Simulation summary

Hg5AuCu2 (space group I4/mmm) was studied in PBEsol, where its volume per atom equals 18 A^3/atom.
Within r2SCAN, Ca4IrGe (space group C2/c, no. 15) is found to have a volume per atom of 28 A^3/atom.
CsRbTeF4Br2 (space group I-4m2, no. 119) was studied in PBEsol, where its volume per atom equals 29 A^3/atom.
Within HSE06, Cs2ZnCl5 (space group P4/mmm, no. 123) is found to have a volume per atom of 33 A^3/atom.
Within r²SCAN+D4, Mg4ZnS2Se3 (space group Imm2, no. 44) ((001) biaxial strain, ε = +0.75%) is found to have a volume per atom of 24 A^3/atom.
γ-B was studied in r2SCAN, where its volume per atom equals 7 A^3/atom. As measured, B (R-3m) has a volume of 7.84 Å³/atom (297 K, diffraction).
Within r2SCAN, In4AlAsSb4 (space group Imm2, no. 44) is found to have a volume per atom of 33 A^3/atom.
K2Hg2NiBr8 (space group C2/m, no. 12) was studied in r²SCAN+rVV10, where its volume per atom equals 29 A^3/atom.
Within r²SCAN+rVV10, CdGa2S3Se (space group P1) is found to have a volume per atom of 23 A^3/atom.
BaLa2Ag (space group P4mm, no. 99) was studied in r2SCAN, where its volume per atom equals 38 A^3/atom.
PdPt2Cu (space group R-3m, no. 166) was studied in r2SCAN, where its volume per atom equals 14 A^3/atom.
CuMnBr5 (space group C2/c, no. 15) was studied in r²SCAN+U+rVV10, where its volume per atom equals 27 A^3/atom.